Formula & Space group & Case & Theory & Remark & Result & observed \\
\hline
Pd(100) grown on Sr$_2$ZnN$_2$(001) & - & - & r2SCAN+rVV10 & - & smallest cross-interface atomic separation 2.14 Å; interface dipole Δ 3.65 eV & - \\
Br$_5$In$_2$RbSn & No. 36 & - & r2SCAN+rVV10 & - & NN Sn–Br separation 2.87 Å; NN In–Br separation 3.10 Å; NN Rb–Br separation 3.29 Å & - \\
PtRh & No. 59 & - & PBEsol+DMFT & - & long-time d-shell moment in the paramagnet (maximum over sites) 0.206 μ_B; largest instantaneous d-shell moment m$_{inst}$ 1.314 μ_B; mass enhancement m*/m 1.167 & - \\
K2TbDyS4 & P2/m & - & r2SCAN+rVV10 & 4f levels left out & E_above_hull 0.0 meV atom⁻¹; D$_{calc}$ 4.29 g/cm^3 & - \\
Ag$_2$Au$_7$Ge$_2$ & No. 71 & - & DFT (r2SCAN) & - & NN Au–Ge separation 2.67 Å; NN Ag–Au separation 2.85 Å & - \\
ordered Sr$_{0.5}$Ca$_{0.5}$Se & No. 129 & H$_{\mathrm{i}}$ defect & hybrid DFT (HSE06) & - & (-/+) charge transition level above the VBM 1.71 eV; (-/+) charge transition level below the CBM 1.29 eV & - \\
La3PtGa3 & Imm2 & - & DFT (r2SCAN) & - & net spin moment μ$_S$ from a spin-orbit calculation 0.49 μB per formula unit & - \\
CaI$_2$(0001)/tetragonal GeO$_2$(101) heterojunction & - & - & r2SCAN+rVV10 with HSE06 band edges & - & valence band discontinuity ΔE$_v$ (positive if higher in CaI$_2$) 1.76 eV; conduction band discontinuity ΔE$_c$ (positive if higher in CaI$_2$) 2.28 eV & - \\
delafossite CuN$_2$Ta & - & - & r2SCANh & - & cell volume per atom 12.3 Å³/atom & volume = 12.38 Å³/atom (293 K, diffraction) \\
zinc-blende InSb & F-43m & In migration by the vacancy mechanism, charge: 3, path: the easiest & r2SCAN+rVV10 on a learned potential's paths & - & activation barrier for hopping 1.37 eV & - \\
C$_{20}$H$_8$Cl$_4$N$_2$ & No. 14 & at 2 GPa & HISS & - & calculated lowest direct bandgap 0.931 eV & - \\
AlCa$_2$Si & No. 38 & - & DFT (r2SCAN) & - & per-atom electron population of the occupied Al(3p) states 2.9; band center ε_3p − E$_F$ of occupied Al states -1.94 eV; per-atom electron population of the occupied Si(3p) states 3.8; band center ε_3p − E$_F$ of occupied Si states -2.03 eV & - \\
Ta$_2$C(0001) grown on YBO$_3$(100) & - & - & r2SCAN+rVV10 & this method failed a lab check: work of separation & separation work 1.76 J/m² & - \\
hexagonal MnO$_3$Sc & - & - & r2SCAN+U and HSE06 & signs depend on the cell's orientation & e$_{15}$ component of the piezoelectric stress tensor 0.33 C/m2; e$_{31}$ component of the piezoelectric stress tensor 0.13 C/m2; e$_{33}$ component of the piezoelectric stress tensor -0.04 C/m2 & - \\
hexagonal ZnS(10-10) [4H polytype] grown on SrS$_2$(100) & - & - & r2SCAN+rVV10 & - & separation work 0.72 J/m²; smallest cross-interface atomic separation 2.29 Å; interface dipole Δ 0.53 eV & - \\
CrB-type AlHf & - & temperature: 300 & Boltzmann equation in r2SCAN & without scattering by electrons; metallic, and in good metals electrons carry most of the heat; the lattice part leaves out scattering by electrons, so may be too high & average lattice thermal conductivity at 300 K from the Boltzmann transport equation with r2SCAN 18.76 W m⁻¹ K⁻¹; smallest principal value of the lattice thermal conductivity tensor at 300 K from the Boltzmann transport equation with r²SCAN 11.38 W m⁻¹ K⁻¹; lattice thermal conductivity anisotropy ratio κ$_{max}$/κ$_{min}$ at 300 K (BTE, r2SCAN) 2.41 & - \\
Sb$_8$Te$_9$ & No. 166 & - & r2SCAN+rVV10 & - & −Re(ε)/Im(ε) at a wavelength of 633 nm 0.10; α$_s$ (opaque sample) 32 %; VLT (10 nm film) 8 %; width of the photon-energy range with hyperbolic dispersion 0.00 eV; average interband ε₂ between 800 and 2500 nm 37 & - \\
Co$_5$W & No. 65 & - & DFT (PBEsol) & - & density of states N(E) averaged over approximately E$_F$ ± 0.2 eV 1.276 states/eV per atom; spin polarization near the Fermi level -25.58 %; largest local spin magnetic moment μ$_{spin}$ 0.980 μ_B & - \\
AgNb$_{13}$O$_{33}$ & No. 5 & - & DFT (r2SCAN) & - & E_above_hull 0.0 meV atom⁻¹; energy of cohesion 6.64 eV/atom; D$_{calc}$ 4.62 g/cm^3 & - \\
LaSe$_6$Y$_3$ & No. 11 & - & r2SCAN+rVV10 & - & cell volume per atom 26.9 Å³/atom & - \\
2H delafossite CuO$_2$Y & - & - & DFT (r2SCAN) & - & specific heat capacity at 300 K 0.442 J/(g K) & - \\
NbNiTe5 & Cmcm & - & r2SCAN+rVV10 & - & per-atom electron population of the occupied Ni(3d) states 8.8; band center ε_3d − E$_F$ of occupied Ni states -2.37 eV; per-atom electron population of the occupied Nb(4d) states 4.3; band center ε_4d − E$_F$ of occupied Nb states -2.70 eV; per-atom electron population of the occupied Te(5s) states 1.9; band center ε_5s − E$_F$ of occupied Te states -11.43 eV & - \\
AuLi$_3$S$_2$ (011) & No. 72 & outermost layer half a layer of Li, subsurface S & DFT (r2SCAN) & - & average surface energy 0.58 J/m²; half the trace of the mean surface stress tensor (tensile positive) 0.0 N/m & - \\
IrMo$_2$Pt & No. 25 & - & DFT (r2SCAN) & - & unscreened plasma frequency 5.76 eV; √⟨v_F²⟩ 6.14 ×10⁵ m/s; product of electrical resistivity ρ and carrier mean free path λ 9.28 ×10⁻¹⁶ Ω m²; min. plasma freq. 4.62 eV; ω$_p$,max 6.66 eV; ρλ along the most favorable axis 7.02 ×10⁻¹⁶ Ω m² & - \\
HfSiO4 & I41/amd & vacancy of O next to interstitial H & hybrid DFT (HSE06) & the atom fills the vacancy & (+/3+) charge transition level above the VBM 2.22 eV; (+/3+) charge transition level below the CBM 5.02 eV; (-/+) charge transition level above the VBM 5.56 eV; (-/+) charge transition level below the CBM 1.69 eV & - \\
AsBa$_2$Ca$_2$OSb & No. 107 & - & r2SCAN and r2SCAN+rVV10 & - & refractive index for light polarized perpendicular to the c axis 2.879; n (E ∥ c) 2.598 & - \\
GeMgO$_5$Si & No. 15 & - & DFT (r2SCAN) & - & cell volume per atom 10.6 Å³/atom & - \\
cubic C(110) grown on IrO$_2$(100), which rearranged & - & - & r2SCAN+rVV10 & this method missed its lab check & high-frequency relative permittivity ε$_∞$ of the film normal to the interface 5.82 & - \\
GeSbTe$_3$ & No. 148 & Ge–Sb exchange defect, charge: 0 & r2SCAN+rVV10 & - & total energy change on exchanging the positions of two nearby atoms 0.86 eV & - \\
As$_2$Mg$_2$Sr (20-21) & No. 164 & - & r2SCAN+rVV10 & - & γ$_{surf}$ 0.86 J/m² & - \\
Co$_2$Ga$_3$Mn & No. 123 & - & DFT (PBEsol) & - & lowest Γ-point phonon frequency excluding acoustic modes (imaginary reported as negative) 116.3 1/cm & - \\
C$_{21}$H$_{15}$N$_3$O & No. 2 & - & r2SCAN+rVV10 shifted to the HSE06 gap & - & direct absorption onset at α = 1 μm⁻¹ 3.08 eV; calculated absorption onset relative to the band gap 0.06 eV; direct absorption onset at α = 10 μm⁻¹ 3.11 eV; α$_{direct}$ at λ = 589 nm 0.00 per μm; photovoltaic efficiency limit of a 0.5 μm film from direct optical transitions 3.1 % & - \\